At the r²SCAN level, Sc₇Ni₂S₂ [Imm2, orthorhombic] shows an average Bader volume per Sc atom of 13.4 Å3, an average Bader volume per Ni atom of 30.2 Å3 and an average Bader volume per S atom of 25.6 Å3. According to PET-OMAD-S (machine-learned potential), La₂Sn₂O₇ pyrochlore (+3% strain applied along the [110] axis) has a strain-induced change in total energy of 6.338 meV per atom and a stress along the uniaxial loading direction (positive for tension) of 4.750 GPa. According to r²SCAN, Hf₂TiN₂ [Pnma, orthorhombic] has a L* of 77, an a* (CIELAB colour) of 2, a CIELAB b* of 6 and a CIELAB chroma C* of 6. According to r²SCAN, Sc₄Ru₂Sn₅ [P2/m, monoclinic] has a dip position in the reflection spectrum of 460 nm and a reflectivity at the bottom of the spectral dip of 54 %. According to r²SCAN, VCrAlC [P3̄m1, trigonal] has a maximum on-site magnetic moment of 1.33 μB, a magnetization of 0.00 T, an abs(P(E_F)) of 0.00 % and a magnetic energy difference ΔE = E_other − E_FM (lowest-energy other order) of -120 meV per magnetic atom. At the r2SCAN+SOC level, AgHgPS₃ [Cc, monoclinic] shows an E_g (r2SCAN+SOC) of 1.43 eV. At the HSE level, ZnPdRh2O6 [Cmmm] shows a theoretical band-gap energy of 0.00 eV. According to r2SCAN+rVV10, Ca₄SnTe₅ [I4/mmm, tetragonal] has a centroid of the Ca-projected phonon DOS of 158 1/cm, a centroid of the Sn-projected phonon DOS of 72 1/cm and a centroid of the Te-projected phonon DOS of 90 1/cm. At the HSE level, BaYF5 [C2/c] shows a theoretical lowest direct bandgap of 9.58 eV and a theoretical E_g^SOC of 9.57 eV. At the r²SCAN level, BaAgF₄ [I4/mcm, tetragonal] shows an ab-plane hole mass of 16 m₀. According to r²SCAN, NaUVO₆ [P2₁/c, monoclinic] has a C11 of 43.8 GPa, a C12 of 23.2 GPa, a C13 of 14.2 GPa, a C22 of 141 GPa, a C23 of 57.9 GPa and a C33 of 131 GPa. At the r²SCAN level, MgPt₉Al₂ [P4/mmm, tetragonal] shows a G of 93.2 GPa, a Young's modulus of 247 GPa, a Poisson's ratio of 0.32, a volumetric mass density of 17.1 g/cm3, a bulk modulus (K) of 232 GPa and a universal anisotropy index (5G_V/G_R + K_V/K_R − 6) of 0.44. At the r2SCAN+rVV10 level, CaY₂Bi₂ [P4/mbm, tetragonal] shows an electric field gradient V_zz at Ca of -1.27 ×10²¹ V/m², an EFG asymmetry (Ca) of 0.00, a modulus of the calcium nuclear quadrupole coupling e²Qq/h of 1.26 MHz, a Ca NQR frequency ν_NQR (highest line) of 0.269 MHz, an electric field gradient V_zz at Y of 3.58 ×10²¹ V/m² and an EFG asymmetry (Y) of 0.84. According to r²SCAN, Fr₃Ru₂O₈ [R3̄m, rhombohedral] has a density of states at the Fermi level of 0.74 per eV per atom. According to HSE, KLi₆TaO₆ [R3̄m, rhombohedral] has an electronic dielectric constant of 3.09, a refractive index n of 1.76, a double refraction of 0.027, a sub-bandgap reflectance of 0.076 and an electronic contribution to the polarizability of 13.6 Å³ per formula unit. At the r²SCAN level, CaLa₄Ru [P2₁/m, monoclinic] shows a formation energy from the elements of -0.10 eV per atom. According to r²SCAN, Bi₂W₃O₁₀(TeO₃)₂ [C2/c, monoclinic] has a 5s-projected electron count per Te site in the occupied bands of 1.4, a normalized first moment of the occupied Te 5s projected density of states about the VBM of -7.97 eV, a 5p-projected electron count per Te site in the occupied bands of 1.8, a normalized first moment of the occupied Te 5p projected density of states about the VBM of -4.15 eV, a 2p-projected electron count per O site in the occupied bands of 4.9 and a normalized first moment of the occupied O 2p projected density of states about the VBM of -2.61 eV. According to SCAN, W₄Se₃STe₄ [Cm, monoclinic] (remark: doubtful: it includes the strain energy of another functional's geometry) has a formation energy from the elements of -0.28 eV per atom. According to r²SCAN, SrY₃Rh₈ [R3m, rhombohedral] has a G of 58.2 GPa, a Young's modulus of 155 GPa, a Poisson's ratio of 0.33, a volumetric mass density of 9.12 g/cm3, a bulk modulus (K) of 153 GPa and a universal anisotropy index (5G_V/G_R + K_V/K_R − 6) of 0.29. According to GGA-PBEsol, Ni₂InCuSn₄ [P3̄m1, trigonal] has a second-order elastic constant C33 of 157.3 GPa, a second-order elastic constant C44 of 46.09 GPa, a ν (Hill average) of 0.304, a polycrystalline longitudinal sound velocity of 4.164 km/s, an isotropic aggregate V_S of 2.211 km/s and a Debye temperature derived from elastic moduli of 273.7 K. At the r2SCAN with HSE06 band edges level, a Pt vacancy defect in Sr₃ZnPtO₆ [R3̄c, rhombohedral] (defect formation energy minimized over growth conditions) (remark: further charges may be stable) shows a formation energy at the VBM for charge state +2 of 5.20 eV, a formation energy at the VBM for charge state 0 of 5.22 eV, a formation energy at the VBM for charge state -1 of 6.50 eV, a formation energy at the VBM for charge state -2 of 6.93 eV, a formation energy at the VBM for charge state -3 of 7.65 eV and a formation energy at the VBM for charge state -4 of 9.35 eV. According to r²SCAN, LaYCuAg [F4̄3m, cubic] has a formation energy from the elements of -0.19 eV per atom. According to r²SCAN, NaCu2(SeO4)2(OH)2 [C2/m] has a centroid of the Na-projected phonon DOS of 126 1/cm, a centroid of the Cu-projected phonon DOS of 231 1/cm, a centroid of the H-projected phonon DOS of 1679 1/cm, a centroid of the Se-projected phonon DOS of 326 1/cm and a centroid of the O-projected phonon DOS of 447 1/cm. According to r2SCAN+rVV10 with HSE06 band edges, the tetragonal ZnSnAs₂(100)/rock-salt MgO(100) heterojunction has a valence-band offset (film minus the substrate) of 3.02 eV and a conduction-band offset (film minus the substrate) of -3.03 eV. At the DFT-LDA level, TlSe₃Cl [R3m, rhombohedral] shows a lowest q = 0 optical phonon frequency ν_opt (minus sign if imaginary) of -59.59 1/cm. According to r²SCAN, La2RhB10 [Pbam] has a C44 of 119 GPa, a C55 of 119 GPa and a C66 of 198 GPa. According to r²SCAN, Y₂Mg₂O₅ [P2₁/m, monoclinic] has an average volume per atom of 12.6 Å^3/atom. At the r²SCAN level, Zr₃PdAu₂Al₃ [P6̄2m, hexagonal] shows a compression modulus of 147 GPa. At the HSE level, Ac₂BiIrO₈ [P1̄, triclinic] shows a theoretical band-gap energy of 2.20 eV. At the PET-OMAD-S (machine-learned potential) level, B2 RuAl shows a ν (Hill average) of 0.292, a polycrystalline longitudinal sound velocity of 6.453 km/s, an isotropic aggregate V_S of 3.499 km/s and a Debye temperature derived from elastic moduli of 492.4 K. When it is measured, the Poisson's ratio is 0.28 (polycrystal, experimental column of Table 8). At the r²SCAN level, YAg7Ga5 [Imm2] shows an ε″ (interband, 3 eV) of 11 and an ε″ (interband, 5 eV) of 4.6. At the GGA-PBEsol level, TaAlSi [Cmcm, orthorhombic] shows a formation energy from the elements of -0.39 eV per atom.